{"compound": "potassium hexaiodotellurate", "space_group": "#87", "system": "in the unit cell of K₂TeAt₆", "method": "PBEsol", "electron effective mass [mₑ]": 0.62}
{"compound": "Ca₂In deposited on AlN(0001)", "method": "r2SCAN", "interface energy per unit area [J m⁻²]": 1.22}
{"compound": "Ca₄Nb₂O₉", "space_group": "#14", "system": "point defect V_O, at (0.15, 0.67, 0.6) on a 4e lattice site", "method": "HSE06", "remark": "further charges may be stable; By its imaginary polar vibration the perfect crystal would distort at 0 K, and these numbers are for the undistorted form", "(2+/+) charge transition level above the VBM [eV]": 4.03, "(2+/+) charge transition level below the CBM [eV]": 0.57}
{"compound": "silicon arsenide", "space_group": "#166", "method": "r2SCAN + SOC", "energy separation of the spin-split valence bands [meV]": 0.00, "valence-band spin-splitting constant [eV Å]": 0.00, "conduction band spin-splitting energy [meV]": 0.00, "conduction band spin splitting parameter α_c [eV Å]": 0.00}
{"compound": "Ba₂Ag₅CmS₆", "space_group": "#12", "method": "r2SCAN", "energy above the convex hull [meV atom⁻¹]": 0.0, "atomization energy per atom [eV/atom]": 4.07, "density ρ [g/cc]": 6.32, "total moment μ_tot [μB per formula unit]": 0.00, "E_form (SOC) [eV/atom]": -1.215}
{"compound": "titanium monosulfide", "space_group": "#187", "method": "r2SCAN", "density ρ [g/cc]": 4.464, "mean distance to the closest neighbouring atom [Å]": 2.479, "length of lattice vector a [Å]": 3.268, "c lattice constant [Å]": 3.215, "average distance between S and its 6 nearest neighbours [Å]": 2.479, "measured": "a = 3.287, c = 3.21 Å (powder); TiS (rhombohedral, high temperature form): density = 4.5 g/cm³"}
{"compound": "Gd₃MnI₃", "space_group": "#11", "system": "(001) facet, I-terminated, with I and Gd beneath", "method": "r2SCAN+rVV10", "tensile surface stress τ averaged over in-plane directions [N/m]": 0.1}
{"compound": "Y3SbTe2", "space_group": "P-3m1", "method": "r2SCAN+rVV10", "density of states at the Fermi energy including spin-orbit interaction [per eV per atom]": 0.48}
{"compound": "Bi2WO6", "space_group": "C2/m", "method": "r2SCAN", "⟨ε_∞⟩": 6.12}
{"compound": "Sr₂MgPd₂Al", "space_group": "#72", "method": "r2SCAN", "principal EFG component V_zz at the Sr site [×10²¹ V/m²]": 2.19, "asymmetry parameter η of the Sr EFG tensor": 0.08, "magnitude of the Sr quadrupole coupling constant [MHz]": 16.2, "highest NQR transition frequency for Sr [MHz]": 2.70, "principal EFG component V_zz at the Mg site [×10²¹ V/m²]": -0.40, "asymmetry parameter η of the Mg EFG tensor": 0.91}
{"compound": "AgAlSe₂(101) (I4̄2d) covered by TiPtSn(100) (F4̄3m)", "method": "r2SCAN+rVV10 with HSE06 band edges", "VBO (film relative to the substrate) [eV]": 0.64, "CBO (film relative to the substrate) [eV]": -0.47}
{"compound": "AgInSe₂(110) (I4̄2d) covered by CdSe(110) (F4̄3m)", "method": "r2SCAN+rVV10 with HSE06 band edges", "remark": "not checked against measurements", "VBO (film relative to the substrate) [eV]": -0.32, "CBO (film relative to the substrate) [eV]": 0.19}
{"compound": "anatase (titanium dioxide)", "system": "point defect Agᵢ, under the most favorable growth conditions for the defect", "method": "r2SCAN with HSE06 band edges", "remark": "further charges may be stable", "defect formation energy at the valence band maximum (q = +3) [eV]": -3.48, "defect formation energy at the valence band maximum (q = +2) [eV]": -1.80, "defect formation energy at the valence band maximum (q = +1) [eV]": 0.15}
{"compound": "CsNa₅Sb₂", "space_group": "#71", "method": "r2SCAN + SOC", "r²SCAN energy gap with spin-orbit interaction [eV]": 0.41}
{"compound": "Zr₇N₆F₂", "space_group": "#164", "method": "r2SCAN", "volume [Å3/atom]": 12.6}
{"compound": "RbIn₂TiCl₆", "space_group": "#146", "system": "+1.5% equibiaxial strain in (0001)", "method": "AM05", "DOS near E_F (about ±0.2 eV) [states/eV per atom]": 0.698, "spin polarization around the Fermi energy [%]": 100, "maximum local spin moment [Bohr magnetons]": 0.954}
{"compound": "Ba₆RhN₂Br₃", "space_group": "#12", "method": "r2SCAN+rVV10", "average Bader charge of Ba [e]": 1.28, "average Bader charge of Rh [e]": -1.52, "average Bader charge of N [e]": -1.85, "average Bader charge of Br [e]": -0.83}
{"compound": "amorphous silicon-oxygen (33.3 at.% Si and 66.7 at.% O)", "system": "point defect Sn_Si, average over sites", "method": "HSE06", "remark": "this method failed its lab check; a learned potential made the glass; HSE06 spreads holes too much in silica", "(0/2-) charge transition level above the VBM [eV]": 5.72, "(0/2-) charge transition level below the CBM [eV]": 1.78}
{"compound": "sulfur", "space_group": "#2", "system": "P = 1 GPa", "method": "HSE06+D3(BJ)", "computed band-gap energy [eV]": 3.07, "measured": "S (orthorhombic, Fddd) at ambient pressure: band gap = 2.6 eV"}
{"compound": "penroseite (nickel diselenide)", "method": "revPBE", "length of lattice vector a [Å]": 5.994, "measured": "a = 5.96 Å (powder)"}
{"compound": "Ruddlesden-Popper Sr₃Fe₂O₆", "space_group": "#139", "method": "HSE06", "computed band-gap energy [eV]": 3.29}
{"compound": "amorphous Sr50Zr50 oxide", "method": "r2SCAN+rVV10", "remark": "a learned potential made the glass", "k_min(300 K) in the Cahill-Pohl model [W/(m·K)]": 0.82, "Cahill–Pohl κ_min(T → ∞) [W/(m·K)]": 0.90, "compressional wave velocity [km s⁻¹]": 4.94, "transverse sound velocity [km s⁻¹]": 2.55}
{"compound": "BaSr₃S₄", "space_group": "#123", "system": "600 K", "method": "r2SCAN+rVV10", "median free path ℓ of the phonons that carry heat [nm]": 22, "median group velocity v_g of the heat carriers [km s⁻¹]": 2.4, "median lifetime of heat-carrying phonons [ps]": 9.4}
{"compound": "CaMgPd₆", "space_group": "#123", "method": "r2SCAN", "ratio of absorption cross-section to particle volume for a small sphere suspended in water at wavelengths of 400 to 700 nm [μm²/μm³]": 19, "ratio of absorption cross-section to particle volume for a small sphere suspended in water at wavelengths of 700 to 1350 nm [μm²/μm³]": 5.6}